Simulation summary

When Pd4Pt3In (C2/m) is calculated with r2SCAN, the elastic constant (C46) is 6.4 GPa.
We ran mTASK on WO2Cl2 (Pmc21) (-3% biaxial strain in the (100) plane, other dimensions held) and found that its calculated band gap is 2.4 eV. When unstrained WO2Cl2 (Cc) is measured, the band gap is 2.8 eV (UV-vis diffuse reflectance).
When ordered PbS0.5Se0.25Te0.25 (I-42m) is calculated with HSE06, the formation energy is -0.3 eV/atom.
We ran r2SCAN+U and HSE06 on GaGeMoO6 (P42nm) and found that its static dielectric constant is 25.